Ba3Na2Cr4F20 (P21/c, Z = 2, diffraction) was studied experimentally, and its volume of the conventional unit cell equals 815.1 Å³. As measured, NiAs (P63/mmc, Z = 2, diffraction) is found to have a volume of the conventional unit cell of 56.29 Å³.